HSE06 predicts that RbMgPuTe3 [#11] has a calculated least direct gap of 1.92 eV.

HSE06 predicts that Cu2PtNiAl2 [#99] has an energy of formation of -0.34 eV per atom.

r2SCAN gives CaMg2Zn3 [#194] a mean Bader basin volume (Ca) of 14.5 Å³, a mean Bader basin volume (Mg) of 8.4 Å³ and a mean Bader basin volume (Zn) of 29.5 Å³.

v2-sregTM gives Hg2Mg2Se3Te [#115] (+1.6% biaxial strain in the (100) plane, other dimensions held) a calculated band gap of 0.42 eV.

r²SCAN+U gives CuMg5O6 [#123] (remark: the magnetic order is undecided) a largest atomic moment of 0.69 μB, a magnetisation of 0.10 T and a size of the spin polarisation at Fermi level of 100 %.

r²SCAN+rVV10 gives Ba3Sn2P4 [#14] a density of 4.63 g/cm³, an energy above competing phases of -35 meV/atom and a cohesive energy of 4.05 eV/atom.

r2SCAN predicts that MoO3 (molybdenum trioxide) [#33] has a density of 4.41 g/cm³. In experiments on MoO3 (molybdite, orthorhombic, Pnma), the density is 4.692 g/cm³ (294 K).

r²SCAN+rVV10 predicts that K2AgRhCl6 [P-3m1] has a mean electron mass of 1.40 electron masses.

r²SCANh gives RaSrTi2O6 [#123] an electronic permittivity of 5.50, a lowest optical vibration at Γ of -229 cm⁻¹ and a highest vibration at Γ, with the longitudinal shift of 803 cm⁻¹.

r2SCAN gives Sc8SiTe4Se3 [#166] a field gradient Vzz (Si) of 0.24 ×10²¹ V/m², a field gradient's asymmetry (Si) of 0.00, a field gradient Vzz (Se) of -1.79 ×10²¹ V/m² and a field gradient's asymmetry (Se) of 0.74.

r2SCAN gives NiPt4Ga [#65] a magnetisation of 0.19 T and a spin polarisation at Fermi level of -25 %.

r²SCAN+rVV10 predicts that Ca2NiRh [#160] has an interband ε2 (0.5 eV) of 30, an interband ε2 (0.75 eV) of 26, an interband ε2 (1 eV) of 25, an interband ε2 (1.25 eV) of 17, an interband ε2 (1.5 eV) of 14 and an interband ε2 (2 eV) of 16.

r²SCAN+rVV10 gives amorphous Si68Al32 oxynitride with 68% N (remark: a learned potential made the glass; this method failed its lab check; its conductivities tend to be low) a Allen-Feldman thermal conductivity (600 K) of 1.64 W/(m K).

r2SCAN gives Ag5InF8 [#82] a mean Bader charge (Ag) of 0.76 e, a mean Bader charge (In) of 2.20 e and a mean Bader charge (F) of -0.75 e.

r²SCAN+rVV10 shifted to the HSE06 gap gives RbKNa2Se2 [P4mm] a refractive index at 589 nm (across c) of 2.01 and a refractive index at 589 nm (along c) of 2.04.

r²SCAN with spin–orbit coupling gives hole carriers in TlScMo2O8 [#164] a Seebeck coefficient at 900 K (doping 1e+18 per cm³) of 810 μV/K, a Seebeck coefficient at 900 K (doping 1e+19 per cm³) of 612 μV/K, a Seebeck coefficient at 900 K (doping 1e+20 per cm³) of 414 μV/K and a Seebeck coefficient at 900 K (doping 1e+21 per cm³) of 222 μV/K.

r²SCAN+U gives Zn2Cr2O7 [Cm] a hole mass (normal to the bc plane) of 1.6 m_e, a hole mass (along c) of 2.4 m_e and a hole mass (along b) of 7.0 m_e.

r²SCAN shifted to the HSE06 gap gives Ag2PbSiF8 [#10] an onset of direct absorption at 1 per μm of 4.38 eV, a calculated onset above band gap of 0.59 eV, an onset of direct absorption at 10 per μm of 6.30 eV, a direct absorption at 589 nm of 0.00 per μm and an efficiency of an ideal solar cell 0.5 μm thick by direct absorption of 0.0 %.

r²SCAN with spin–orbit coupling predicts that CuH10C10P2O2I [#5] has a valence spin splitting of 5 meV, a valence spin splitting coefficient α of 0.19 eV Å and a conduction spin splitting of 3 meV.

r2SCAN predicts that Na2MgCuH5 [#36] has a distance to the next valence band of 0.08 eV.

r2SCAN predicts that Pa4AmO10 [#166] has an electrons per atom (filled shells, Am 5f) of 6.4, a band centre from the Fermi level (filled shells, Am 5f) of -1.21 eV, an electrons per atom (filled shells, O 2p) of 4.6 and a band centre from the Fermi level (filled shells, O 2p) of -5.89 eV.

r2SCAN gives CaAu2 [Imma] a percent change of axes for 1 percent of volume (a) of 0.22, a percent change of axes for 1 percent of volume (b) of 0.57 and a percent change of axes for 1 percent of volume (c) of 0.20.

r²SCAN+rVV10 with HSE06 band edges predicts that interstitial H in 2H-molybdenum disulfide (in the growth that favours it most) has a formation energy with Fermi level in mid gap of 2.02 eV.

r²SCAN and HSE06 predicts that thortveitite-type copper pyroarsenate (remark: has imaginary modes) has an electronic permittivity of 3.43, a refractive index of 1.85, a birefringence of 0.147, a reflectance below the gap of 0.089, an electronic polarisability of 14.5 Å³ per formula unit and a highest polar longitudinal frequency of 1029 cm-1.

r2SCAN gives V16CuGa7C8 [#187] (no spin) a volume of 11.7 Å³ per atom.

PBEsol+D3 predicts that HgCd3SeTe3 [#156] has an energy of formation of -0.27 eV per atom.

r²SCAN+rVV10 predicts that C13H11N3O2 [#9] has an electron density of states mass of 6.3 m_e, an effective density of conduction states at 300 K of 3.9e+20 per cm³, a distance to the next conduction band of 0.00 eV, a hole mass of 4.3 m_e, a hole density of states mass of 4.2 m_e and an effective density of valence states at 300 K of 2.2e+20 per cm³.

r2SCAN predicts that Sc3Pd4Sn4 [#71] has an absorption of a small sphere in water (400 to 700 nm) of 16 μm²/μm³ and an absorption of a small sphere in water (700 to 1350 nm) of 5.1 μm²/μm³.

r2SCAN predicts that NaEu(SO4)2 [#11] has a calculated least direct gap of 0.51 eV.

PBEsol, Reuss's bound at 300 K, on the crystal relaxed again in that gives scheelite-type BaMoO4 [I41/a] a bulk modulus of 59 GPa. In experiments on BaMoO4 (I41/a), the bulk modulus is 56 GPa (scheelite, high-pressure synchrotron powder X-ray diffraction).

r²SCAN+rVV10 gives LaYS3 [Pnma] a shear modulus of 30.1 GPa, a Young's modulus of 79.3 GPa, a Poisson ratio of 0.32, a density of 4.29 g/cm³, a hydrostatic bulk modulus of 69.3 GPa and a universal anisotropy index of 0.51.

HSE06 with spin–orbit coupling predicts that conduction electrons in langasite-type Ba3Ga2Ge4O14 has a highest power factor over relaxation time (300 K) of 2.5 ×10¹⁰ W/(m K² s), a highest power factor over relaxation time (600 K) of 6.9 ×10¹⁰ W/(m K² s) and a highest power factor over relaxation time (900 K) of 13 ×10¹⁰ W/(m K² s).